First-principles data

r²SCAN+rVV10 with HSE06 band edges predicts that $\mathrm{O_{P}}$ in GeP$_{2}$ (germanium diphosphide) (space group Pbam, No. 55) (Wyck. 4h, x/a = 0.05, y/b = 0.9, z/c = 0.5) (remark: further charges may be stable) has an E$_{ZPL}$ (hole capture, initial charge -1) of 0.88 eV, an E$_{rel}$ (h⁺ capture at q = -1) of 0.22 eV, a mean energy of the phonons coupled to hole capture by a centre of charge -1 of 29 meV, a Huang–Rhys factor S (lower bound, hole capture, q = -1) of 7.7, a crossing-point barrier for nonradiative multiphonon hole capture by the center in charge state -1 of 0.48 eV and a photoluminescence peak energy for radiative recombination of a valence-band hole with the defect in charge state -1 of 0.65 eV.
r²SCAN with HSE06 band edges gives $\mathrm{Al_{Ge}}$ in pseudowollastonite-type barium germanate (4e site (0, 0.83, 0.25)) a ZPL energy for electron capture by the 0 charge state of 3.87 eV, a reorganization energy for electron capture by the q = 0 defect of 0.94 eV, an average vibrational quantum for electron capture by a centre of charge 0 of 48 meV, a lower bound on the electron–phonon coupling strength (Huang–Rhys S) for electron capture at defect charge 0 of 19.5, a classical activation energy for non-radiative electron capture by a centre of charge 0 of 2.29 eV and a vertical emission energy for radiative electron capture by the 0 state of 2.93 eV.
r2SCAN gives LaRh$_{3}$Sn$_{2}$ (space group Imma, No. 74) a per-atom electron population of the occupied La(5d) states of 1.9, a band center ε_5d − E$_{F}$ of occupied La states of -2.59 eV, a per-atom electron population of the occupied La(4f) states of 0.2, a band center ε_4f − E$_{F}$ of occupied La states of -1.89 eV, a per-atom electron population of the occupied Rh(4d) states of 8.5 and a band center ε_4d − E$_{F}$ of occupied Rh states of -2.41 eV.
HSE06 with spin-orbit coupling where it matters, averaged at 300 K, over all directions gives Na$_{2}$AuAs (space group Cmcm, No. 63) (carriers: holes) a HSE06 mean hole effective mass m$_{h}$* of 0.33 m_e.
HSE06 predicts that NpO$_{2}$(IO$_{3}$)$_{2}$ (space group P2$_{1}$/c, No. 14) has a maximum absolute site-projected moment within Np spheres of 0.80 μ_B.
In the lab, GeSe (gamma, hexagonal layered, P63mc) shows a highest zone-centre phonon of 269 cm⁻¹ (Raman spectroscopy). r²SCAN+rVV10 predicts that GeSe (germanium selenide) (space group R-3m, No. 166) (remark: without LO-TO splitting) has a top zone-centre optical mode of 258 cm⁻¹.
r²SCAN+U predicts that SrCo7F16 (space group P1) (remark: the magnetic order is undecided) has a largest atom-resolved magnetic moment of 2.66 μ_B, a volume magnetization μ$_{0M}$ of 0.12 T and an energetic preference for ferromagnetism over the lowest-lying alternative ordering of -11.6 meV per magnetic atom.
r2SCAN gives Ti$_{3}$SbN (space group Cmcm, No. 63) a N(E$_{F}$) including spin-orbit coupling of 0.76 per eV per atom.